Calculated properties

Within HSE06, Li2CO3 (space group P42mc) is found to have a calculated band gap E_g of 6.9 eV. As measured, Li2CO3 (C2/c) has an optical gap of 7.5 eV (roughly, between 7.1 and 7.6 eV by the onset's assumed shape, at 295 K, by reflection electron energy loss spectroscopy).
hexagonal ZnYbSi (space group P6₃/mmc, #194) was studied in r2SCAN, where its D_calc equals 7.57 g/cm3, its E_compound − E_competing phases equals -37 meV per atom, its cohesive energy equals 3.31 eV/atom and its Fermi-level density of states equals 0.55 per eV per atom.
Within PBE, TiO2 (space group P42/nmc) is found to have a mean clamped-ion dielectric constant of 7.860, a static refractive index n(0) averaged over directions of 2.804 and a Δn (n_e − n_o) of -0.481. In experiments on TiO2 (anatase, I41/amd), the refractive index is 2.45. In experiments on TiO2 (rutile, P42/mnm), the electronic permittivity is 7.37 (weighted mean over directions) and the size of the birefringence is 0.287 (mean value).
Within LDA, a sheet of Ga2TeSe (space group P3m1) (3 layers) is found to have a cleaving energy of 0.2 J/m2.
hexagonal Pt₇Rh₂B (space group P6̄m2, #187) was studied in r2SCAN, where its D_calc equals 18.55 g/cm3, its E_compound − E_competing phases equals 17 meV per atom, its cohesive energy equals 5.77 eV/atom and its Fermi-level density of states equals 1.49 per eV per atom.
hexagonal Mg₂Lu₃Ge₃ (space group P6₃/mcm, #193) was studied in r2SCAN, where its cell volume per atom equals 22 Å³ per atom.
Within r2SCAN+U+rVV10, orthorhombic MnOHCl (space group Pnma, #62) is found to have a calculated band gap E_g of 3.8 eV.
Within PBEsol, the B2 AlNi(110) surface (space group Pm3̄m, #221) (slab thickness = 8.2 Å) is found to have a work function φ of 4.8 eV. As measured, the (110) surface of AlNi (Pm-3m) has a work function of 4.81 eV (CsCl structure (B2), (110) face, photoemission low-energy cutoff).
Within r2SCAN+rVV10, LiSrCl3 (space group P63/mmc) is found to have a magnetic moment per atom of 0.0 μB/atom.
layered LiCoO2 (space group R-3m) was studied in PBEsol (remark: doubtful), where its ε(0) equals 16.
Within r2SCAN, orthorhombic NiMgGeO₄ (space group Imma, #74) is found to have a magnetic moment per atom of 0.0 μB/atom.
rocksalt VC (biaxially strained by +0.8% in the (001) plane) was studied in LDA, where its DOS near E_F (about ±0.2 eV) equals 0.563 states/eV per atom and its avg. Fermi velocity v_F equals 4.660 10⁵ m/s.
Within r2SCAN, orthorhombic WKF₇ (space group Fmm2, #42) is found to have a D_calc of 3.31 g/cm3 and a cohesive energy of 4.63 eV/atom.
Within PBEsol, B2 MgY (space group Pm-3m) (+0.8% uniaxial strain along [110]) is found to have a D_calc of 3.529 g/cm3, a ⟨d_NN⟩ of 3.253 Å, a shortest bond length from Mg to its first coordination sphere of 3.253 Å, a longest Mg–neighbour distance in the first coordination sphere of 3.265 Å and a mean transverse normal strain of -0.215 %.
trigonal RuCuAg (space group P3m1, #156) was studied in PBEsol, where its bulk modulus K equals 193 GPa.
Within r2SCAN, from the Fermi surface, trigonal Ti₂NaO₃ (space group P3̄m1, #164) is found to have a ⟨ħω_p⟩ of 2.39 eV.